{"compound": "CaCd4F10", "space_group": "I4/mmm", "method": "HSE06 hybrid DFT", "computed least direct gap [eV]": 5.66, "computed band gap with spin-orbit coupling [eV]": 5.48}
{"compound": "orthorhombic ZrRb2S3", "space_group": "#63", "method": "HSE06 hybrid DFT", "computed least direct gap [eV]": 2.62, "computed band gap with spin-orbit coupling [eV]": 2.62}
{"compound": "melilite-type CdSr2Ge2OS6", "lab value": "band gap = 2.95 eV (tetragonal)", "method": "r2SCANh", "computed least direct gap [eV]": 3.69}
{"compound": "hexagonal TeO3 (tellurium trioxide)", "space_group": "#182", "lab value": "TeO3 (VF3-type rhombohedral (phase I, beta-TeO3), R-3c): band gap = 3.25 eV (powder)", "method": "HSE06 hybrid DFT", "computed least direct gap [eV]": 2.19, "computed band gap with spin-orbit coupling [eV]": 1.96}
{"compound": "Ra2La2Cu2Ti2O11", "space_group": "P4/mmm", "method": "HSE06 hybrid DFT", "computed least direct gap [eV]": 3.04, "computed band gap with spin-orbit coupling [eV]": 2.54}
{"compound": "tetragonal AgBSe2", "space_group": "#122", "method": "GW (G0W0@r2SCAN)", "computed least direct gap [eV]": 2.81, "quasiparticle weight at valence top": 0.78, "quasiparticle weight at conduction bottom": 0.80, "computed band gap with spin-orbit coupling [eV]": 2.78, "computed least direct gap with spin-orbit coupling [eV]": 2.78}
{"compound": "monoclinic SrMo2O12As2", "space_group": "#14", "method": "HSE06 hybrid DFT", "computed least direct gap [eV]": 4.43}
{"compound": "cubic CsAlO2 (cesium aluminate)", "space_group": "#227", "method": "HSE06 hybrid DFT", "computed least direct gap [eV]": 6.15, "density [g/cm³]": 4.75, "energy above competing phases [meV/atom]": -147}